Reported measurements

MnTe (P63/mmc, Z = 2, 300 K, XRD) | experimental | conventional cell volume 100 Å³
SiO2 (P41212, 36 atoms per cell, diffraction) | experimental | conventional cell volume 480.2 Å³
EuScCuS3 (Cmcm, 24 atoms per cell, powder X-ray diffraction) | experimental | conventional cell volume 476 Å³
Cs2Co3N24 (P21/c, 58 atoms per cell, diffraction) | experimental | conventional cell volume 940.4 Å³
Np2C3 (Pu2C3 type, I-43d, 40 atoms per cell) | experimental | conventional cell volume 531.9 Å³
Gd2Ge2O7 (pyrochlore, Fd-3m, 88 atoms per cell, high-pressure form) | experimental | conventional cell volume 998.5 Å³
YbAu3 (Pmmn, 8 atoms per cell, diffraction) | experimental | conventional cell volume 149.6 Å³
Ba(BiO3)2 (P-31m, Z = 1, synchrotron powder XRD) | experimental | conventional cell volume 154.5 Å³
Er3InN (cubic, Pm-3m, 5 atoms per cell) | experimental | conventional cell volume 106.3 Å³
LiTlPHO3 (C2, Z = 4, diffraction) | experimental | conventional cell volume 387.5 Å³
Cs3MnBr5 (I4/mcm, Z = 4, single crystal, 297 K, single-crystal X-ray diffraction) | experimental | conventional cell volume 1436 Å³
AuGa2 (Fm-3m, 12 atoms per cell, polycrystal, X-ray diffraction) | experimental | conventional cell volume 224.6 Å³
H4C3O2 (Ibam, 72 atoms per cell, 125 K, diffraction) | experimental | conventional cell volume 726.8 Å³
GaSb (F-43m, 8 atoms per cell) | experimental | conventional cell volume 226.6 Å³
Pt3Te4 (rhombohedral, R-3m, 21 atoms per cell, hexagonal axes) | experimental | conventional cell volume 487.4 Å³
ErAs (Fm-3m, 8 atoms per cell, diffraction) | experimental | conventional cell volume 188.3 Å³
Sc6Si7Ni16 (Fm-3m, 116 atoms per cell, powder X-ray diffraction) | experimental | conventional cell volume 1499 Å³
Mg(OH)2 (brucite, P-3m1, 5 atoms per cell) | experimental | conventional cell volume 40.41 Å³
LiMn2O4 (spinel, Fd-3m, Z = 8) | experimental | conventional cell volume 560.1 Å³
YMnO3 (hexagonal, P63cm, 30 atoms per cell, 6 K, neutron powder diffraction) | experimental | conventional cell volume 369.9 Å³
C15H20S (P-1, Z = 2, 293 K, diffraction) | experimental | conventional cell volume 665 Å³
Tb2Ni3Si5 (Ibam, 40 atoms per cell, polycrystal, 25 K, neutron powder diffraction just above the Néel point) | experimental | conventional cell volume 598.3 Å³
K3GdSi2O7 (P63/mcm, 78 atoms per cell, diffraction) | experimental | conventional cell volume 1234 Å³
Zr3Hg (β-W type, Pm-3n, Z = 2) | experimental | conventional cell volume 171.7 Å³
MnNiSi (hexagonal Ni2In type, P63/mmc, 6 atoms per cell, 1273 K) | experimental | conventional cell volume 76.05 Å³
H4AuC2S2N3 (C2/c, 96 atoms per cell, 150 K, diffraction) | experimental | conventional cell volume 1358 Å³
C6H6DyNO8 (P-1, 44 atoms per cell, 298 K, diffraction) | experimental | conventional cell volume 448.1 Å³
LaMn2Si2 (I4/mmm, 10 atoms per cell, diffraction) | experimental | conventional cell volume 179.6 Å³
Sr2ErRuO6 (P21/c, Z = 2, diffraction) | experimental | conventional cell volume 270.9 Å³
BaLa2In2O7 (P42/mnm, Z = 4, diffraction) | experimental | conventional cell volume 728.6 Å³
Co3Se4 (C2/m, Z = 2, diffraction) | experimental | conventional cell volume 228.1 Å³
V6C5 (P3112, 33 atoms per cell) | experimental | conventional cell volume 323.1 Å³